Crystal & Symmetry & System & Method & Result \\
\hline
Ba2Au6GaGe & Immm & - & DFT (r2SCAN) & average interband ε₂ between 800 and 2500 nm 29 \\
(C$_{4}$H$_{10}$N$_{2}$)(C$_{6}$H$_{6}$O$_{2}$) & P-1 & - & hybrid DFT (HSE06) & electronic contribution to the dielectric constant 2.69; real part of the refractive index 1.64; birefringence magnitude 0.219; optical reflectivity at photon energies below E$_{g}$ 0.059; electronic part of the polarisability (α$_{el}$) 20.3 Å³ per formula unit \\
YNiZn$_{2}$ & Cmcm & - & DFT (r2SCAN) & real part of the dielectric function at 633 nm 1.1; ε$_{2}$ at 633 nm 17 \\
HfO$_{2}$ (hafnium dioxide) & Pc & - & PBE0 & net magnetization 0.00 μB/atom \\
Sc$_{5}$Ag$_{2}$ & Ibam & - & DFT (r2SCAN) & N_3d(E$_{F}$) of Sc in states/(eV·Sc atom) 0.87; N_4d(E$_{F}$) of Ag in states/(eV·Ag atom) 0.071 \\
PrPd2Ga & Pnma & - & DFT (r2SCAN) & unscreened plasma frequency 3.00 eV; rms Fermi velocity ⟨v_F²⟩^(1/2) 3.81 ×10⁵ m/s; ρλ 22.3 ×10⁻¹⁶ Ω m²; smallest intraband plasma frequency 2.73 eV; largest intraband plasma frequency 3.46 eV; figure of merit ρλ along the optimal transport axis 17.2 ×10⁻¹⁶ Ω m² \\
V$_{2}$FeRu & P4/mmm & - & DFT (r2SCAN) & ε″ (interband, 0.5 eV) 65; ε″ (interband, 0.75 eV) 88; ε″ (interband, 1 eV) 43; ε″ (interband, 1.25 eV) 30; ε″ (interband, 1.5 eV) 26; ε″ (interband, 2 eV) 28 \\
Rb$_{2}$SbB$_{3}$O$_{8}$ & P2$_{1}$/c & self-localized electron & DFT (r2SCAN) & polaron binding energy 1.15 eV; energy level below the conduction band minimum 3.08 eV; distortion energy E$_{dist}$ 1.93 eV; hopping activation energy E$_{a}$ 0.60 eV \\
diaspore (AlO(OH)) & Pnma & electrons & HSE06 + SOC & thermopower at 900 K for a doping level of 1e+18 cm⁻³ -519 μV K⁻¹; thermopower at 900 K for a doping level of 1e+19 cm⁻³ -323 μV K⁻¹; thermopower at 900 K for a doping level of 1e+20 cm⁻³ -144 μV K⁻¹ \\
Li$_{2}$SrAl$_{2}$O$_{2}$N$_{2}$ & P4$_{2}$/m & - & PBEsol ΔSCF, scaled to measurement & estimated E$_{abs}$ (Ce³⁺, lowest 4f→5d) 2.56 eV \\
NaHgPS4 & I-4 & - & DFT (LDA) & hole effective mass (harmonic mean over directions) 1.352 m0 \\
YbFe$_{2}$Ge$_{2}$ & I4/mmm & spins alternating (001) planes & DFT-PBEsol & cell volume per atom 15.4 Å³/atom \\